Simulation summary

DFT-r2SCAN predicts that a neutral Ga vacancy in Pd3Ga7 in Im-3m (site 12d at 0.25 0 0.5, Ga-rich) has an unrelaxed formation energy E_f of 1.42 eV and a ΔM_tot of 0.0 Bohr magnetons.
DFT-r2SCAN gives LaAg7Zn5 in Imm2 an average volume of lanthanum atoms by Bader partitioning of 21.9 Å³, an average volume of silver atoms by Bader partitioning of 19.0 Å³ and an average volume of zinc atoms by Bader partitioning of 14.5 Å³.
DFT-r2SCAN predicts that In2ScF6 in P-1 has an interband imaginary permittivity ε″ at 0.5 eV of 0.00, an interband imaginary permittivity ε″ at 0.75 eV of 0.00, an interband imaginary permittivity ε″ at 1 eV of 0.00, an interband imaginary permittivity ε″ at 1.25 eV of 0.00, an interband imaginary permittivity ε″ at 1.5 eV of 0.00 and an interband imaginary permittivity ε″ at 2 eV of 0.00.
r2SCAN+rVV10 gives Y5AlBi2 in Pbam a ρ × λ (worst axis) of 83.5 ×10⁻¹⁶ Ω m² and a spin polarization P of the electric current of -15 %.
r2SCAN shifted to the HSE06 gap predicts that TiCs2F6 in Fm-3m has a static refractive index n(0) of 1.50, a high-frequency dielectric constant of 2.25, an index of refraction at 589 nm of 1.51, an Abbe number of 63, a direct-transition absorption onset at α = 1 × 10⁴ cm⁻¹ of 7.38 eV and a computed optical absorption onset relative to E_g of 0.03 eV.
DFT-PBEsol gives Y3C in R-3m a basal-plane resistivity due to electron-phonon scattering at 300 K of 98.17 micro-ohm cm, an e-ph resistivity at 300 K (I ∥ c) of 86.80 micro-ohm cm, a λ_ep of 0.607 and a conduction-electron mean free path at 300 K of 2.440 nm.
DFT-r2SCAN gives AlGa3Ni4 in R3 a Drude plasma energy ħΩ_p of 3.14 eV, an RMS Fermi velocity of 3.82 ×10⁵ m/s, a ρλ of 19.8 ×10⁻¹⁶ Ω m², a smallest principal plasma frequency of 3.07 eV, a max. plasma freq. of 3.17 eV and a product of bulk resistivity and mean free path (ρ_0λ) along the optimal axis of 19.4 ×10⁻¹⁶ Ω m².
Measurements on Y1.5In0.5O3 (alloy, Ia-3) find a band gap of 4.7 eV (film, UV-vis transmission). DFT-HSE06 gives Y3InO6 in R-3 a computed band gap of 5.20 eV.
DFT-r2SCAN predicts that GaMn2CrC in P4/mmm has a formation energy per atom of -0.13 eV/atom.
DFT-r2SCAN predicts that GaMg2PN4 in Pmn21 (T = 300 K) has an upper cut-off frequency enclosing 50% of the integrated spectral thermal conductivity κ(ω) of 89 cm-1 and an upper cut-off frequency enclosing 90% of the integrated spectral thermal conductivity κ(ω) of 189 cm-1.
DFT-HSE06 predicts that a Ge-for-Al substitution (GeAl) in a-AlN (remark: this method failed its lab check in oxides; a learned potential made the glass) has a standard deviation of the (+1/0) charge transition level above the VBM across sites of 0.51 eV, a standard deviation of the (0/-1) charge transition level above the VBM across sites of 0.68 eV and a standard deviation of the (+1/-1) charge transition level above the VBM across sites of 0.53 eV.
DFT-r2SCAN predicts that Al3Zr2 in Fdd2 has a DOS(E_F) of 0.49 per eV per atom.
r2SCAN with HSE06 band edges gives a N-for-S substitution (NS) in SrS2 in I4/mcm a full width at half maximum of the emission band at 300 K for electron capture at charge 0 of 0.47 eV.
DFT-r2SCAN gives LaRhPd2Ga4 in R-3m a Drude plasma energy ħΩ_p of 4.37 eV, an RMS Fermi velocity of 6.39 ×10⁵ m/s, a ρλ of 16.9 ×10⁻¹⁶ Ω m², a smallest principal plasma frequency of 2.66 eV, a max. plasma freq. of 5.01 eV and a product of bulk resistivity and mean free path (ρ_0λ) along the optimal axis of 13.2 ×10⁻¹⁶ Ω m².
r2SCAN+U gives CuKAsO4 in I-4 a T_C of 7.3 K, a magnetic transition temperature from mean-field theory (MFT) of 9.5 K, a Θ_CW of 9.5 K, a bandwidth of spin-wave excitations of 9.9 meV, a spin stiffness D of 23 meV Å² and an exchange stiffness constant of 0.08 pJ/m.
DFT-r2SCAN predicts that FeMn2Ge3 in Cmmm has a magnetic moment per atom of 1.03 μB per atom.